Computed values

BaTh2FeAs6 (space group P21/m) by r²SCAN -> calculated E_gap 0.00 eV
zinc-blende boron monophosphide by LDA+SOC -> cell volume per atom 11.4 Å³ per atom [experiment: volume = 11.68 Å³/atom (diffraction)]
GdFeO3-type YTiO3 by r2SCAN+U, harmonic -> centroid of the r2SCAN+U phonon DOS 338 cm-1, maximum phonon frequency (r2SCAN+U) 680 cm-1, zero-point energy (r2SCAN+U) 62.9 meV per atom
ThSF2 (space group Cmcm) by r²SCAN -> weighted surface energy of the Wulff shape 0.31 J m-2, Wulff area ratio A_{hkl}/A_total for the dominant form 68 %, flatness of the crystal's equilibrium form 5.39, degree of elongation of the equilibrium particle shape 1.05, Wadell sphericity of the Wulff polyhedron 0.60, formation energy E_f of 5 nm NPs -3.572 eV/atom
MgHfOs2 (space group Fm-3m, no. 225) by r²SCAN -> crystallographic density D_x 15.12 g/cm3, atomization energy per atom 6.22 eV/atom, electronic DOS g(E_F) 0.962 per eV per atom
metavanadic acid (VO2(OH)) (space group C2, no. 5) by r2SCAN+rVV10 -> static dielectric constant 69.7
Mn7Sb2S10 (space group C2, no. 5) by r2SCAN+rVV10 -> ΔE_f -0.87 eV/atom
β-dinickel diphosphate by r2SCAN+U -> crystallographic density D_x 4.18 g/cm3 [experiment: density = 4.1698 g/cm³ (β, single crystal, 853 K, X-ray density, high-temperature Weissenberg X-ray)]